- CdSc2Se4 (space group Fd-3m): r2SCAN electronic part of the relative permittivity (εel) 7.62
- monoclinic GeHfO4 (space group P2_1): SevenNet-0 (machine-learned potential) frequency of the lowest Γ-point optical mode (negative values denote imaginary frequencies) 13.37 cm⁻¹
- rhombohedral LiInSe2 (lithium indium diselenide) (space group R-3m): PBE calculated Eg^dir 1.025 eV [experimental value: LiInSe2 (Pna21): band gap 2.8 eV (295 K, optical absorption)]
- rhombohedral Rb2Zn2W3O12 (space group R3): HSE06 calculated Eg^dir 5.76 eV
- cubic NiHg (space group Pm-3m): PBEsol with the coupling to phonons electronic specific heat coefficient γ 3.37 mJ/(mol K²)
- tetragonal PtAl5 (space group P4/mmm): PBEsol V/N 15.6 Å^3/atom
- rhombohedral Na2Yb7As6 (space group R-3): PBE volumetric mass density 7.21 g/cc, energy above the convex hull of competing phases 68 meV/atom, E_coh 3.15 eV/atom, DOS at the Fermi level 1.98 per eV per atom
- cubic potassium antimonide (space group Fm-3m): PBEsol (remark: without LO-TO splitting) top zone-centre optical mode 119 cm⁻¹